Compound	Symmetry	System	Functional	Remark	Result	measured
Ir6Ge	P63/mmc	-	r²SCAN	-	formation energy 0.10 eV per atom	-
InPtAu6	I4/mmm	-	MS0	-	volume 16.9 Å³ per atom	-
Ca3Au4In4	Immm	-	r²SCAN	-	interband ε2 (0.5 eV) 91; interband ε2 (0.75 eV) 55; interband ε2 (1 eV) 35; interband ε2 (1.25 eV) 26; interband ε2 (1.5 eV) 19; interband ε2 (2 eV) 13	-
P42/mnm V8N(100) on Fd-3m Ge(100)	-	-	r2SCAN+rVV10	this method failed a lab check: work of separation	work of separation 3.46 J/m²	-
MgHfNiIr	F-43m	-	r²SCAN	-	nearest neighbours (Hf–Ni) 2.72 Å; nearest neighbours (Mg–Ir) 2.72 Å; nearest neighbours (Mg–Ni) 2.72 Å	-
Ga4SnSb2Se	I-42m	self-localized hole	r2SCAN+rVV10	no self-trapped carrier was found	trapping energy 0.00 eV	-
Cu2MnAlSe4	I-4	-	r2SCAN + SOC	-	spin magnetisation 0.26 T	-
Sm2Ti2O5S2	I4/mmm	-	optB88-vdW	-	formation energy -3.14 eV per atom	-
Fe2Cl3F	C2/m	-	HSE06	-	sizes of the largest moments within atomic spheres (Fe) 3.50 μB; sizes of the largest moments within atomic spheres (F) 0.10 μB	-
B2 LuZn	Pm-3m	-	r²SCAN	-	density of states within about 0.2 eV of the Fermi level 0.645 states/eV per atom; mean Fermi velocity 5.266 10⁵ m/s	-
rock-salt InTe(110) on a tetragonal ZrO2(100) substrate	-	-	r2SCAN+rVV10	-	shortest distance across 2.30 Å; interface dipole 1.35 eV	-
Dy5Tl3	P6_3/mcm	-	r²SCAN	-	volume 28.8 Å³ per atom	-
Ga3Sn5	P4/mmm	-	r²SCAN	-	computed band gap 0.00 eV	-
V(AsO4)F	P2_12_12_1	-	r2SCAN+U+rVV10	-	computed band gap 1.26 eV	-
SrAgP	P63/mmc	interstitial P	HSE06	further charges may be stable	transition level above valence band (0/-1) 0.00 eV; transition level below conduction band (0/-1) 0.89 eV	-
Pd8SnAs2	C2/m	-	r²SCAN	-	mean Bader basin volume (Pd) 16.7 Å³; mean Bader basin volume (Sn) 16.5 Å³; mean Bader basin volume (As) 13.8 Å³	-
Ti6CoN	P-1	-	r²SCAN	-	net magnetic moment 0.00 μB per atom	-
CoCrTeO6	P-31c	-	r2SCAN+U	-	computed band gap 0.00 eV	-
La3Ni2Rh2Ge4	Immm	-	r²SCAN	-	absorption of a small sphere in water (400 to 700 nm) 19 μm²/μm³; absorption of a small sphere in water (700 to 1350 nm) 6.7 μm²/μm³	-
SrGeO3	P-1	Ge monovacancy, site 2i at 0.25 0.79 0.71	r2SCAN with HSE06 band edges	-	transition level above valence band (-3/-4) 4.12 eV; transition level below conduction band (-3/-4) 1.13 eV	-
Zr4IrBi2	I4/mcm	-	r²SCAN	-	interband ε2 (0.5 eV) 36; interband ε2 (0.75 eV) 36; interband ε2 (1 eV) 26; interband ε2 (1.25 eV) 26; interband ε2 (1.5 eV) 24; interband ε2 (2 eV) 20	-
zinc blende InP	F-43m	+1% biaxial strain in the (110) plane	LDA	-	volume 25.2 Å³ per atom	unstrained InP (F-43m): volume = 25.03 Å³/atom (diffraction)
SrCu4Sb2	P4_2/mnm	-	r²SCAN	-	unscreened plasma energy of free electrons 3.55 eV; least unscreened plasma energy over polarisations 3.13 eV; lowest plasmon 13.88 eV; plasmonic quality −ε1/ε2 at 633 nm 0.08; sunlight absorbed by an opaque piece 47 %; daylight through a 10 nm film 28 %	-
PrPS4	I4_1/acd	-	r²SCAN	-	highest phonon frequency 591 cm-1; mean phonon frequency 250 cm-1; Debye temperature of the mean phonon frequency 479 K; widest phonon gap 127 cm-1; zero point energy 46.4 meV/atom; isochoric specific heat at 298 K 0.429 J/(g K)	-
Sc6Ga2C	Fm-3m	-	r²SCAN	-	colour CIELAB (L*) 73; colour CIELAB (a*) 8; colour CIELAB (b*) 5; colour CIELAB (C*) 9	-
Ga4AsBi3	I-42m	-	LDA	-	density of states within about 0.2 eV of the Fermi level 0.066 states/eV per atom	-
Y2MgCoO6	R-3	-	r2SCAN+U	-	distance to the next valence band of its spin 0.30 eV	-
TaNiAl	Imma	-	r²SCAN	-	log moment slope with log volume 4.39; hydrostatic bulk modulus 202 GPa	-
Ag3Bi3TiS8	R-3m	-	r2SCAN + SOC	The undoped crystal's own electrons and holes change the coefficient by 10 μV/K or more up to 10¹⁸ per cm³ at 600 K and up to 10¹⁹ at 900 K, and the second set's often at heavier doping and lower temperature too. Those values hang on the gap, and on giving electrons and holes the same relaxation time. r2SCAN usually makes a gap too narrow. HSE06 gives these bands a gap of 0.89 eV	undoped Seebeck coefficient (300 K) 709 μV/K; undoped Seebeck coefficient (600 K) 378 μV/K; undoped Seebeck coefficient (900 K) 271 μV/K	-
HfS3/SnSe2 bilayer	-	-	r2SCAN+rVV10 with HSE06 band edges	-	electron barrier from the lower sheet into the upper 0.382 eV	-
AcScIrO6	P312	-	r²SCAN	-	energy above hull 9 meV/atom; cohesive energy 5.99 eV/atom; density 7.10 g/cm³; formation energy with spin-orbit coupling -2.471 eV/atom	-
SrCaMgIn	F-43m	-	r²SCAN	-	absorption of a small sphere in water (400 to 700 nm) 25 μm²/μm³; absorption of a small sphere in water (700 to 1350 nm) 7.9 μm²/μm³	-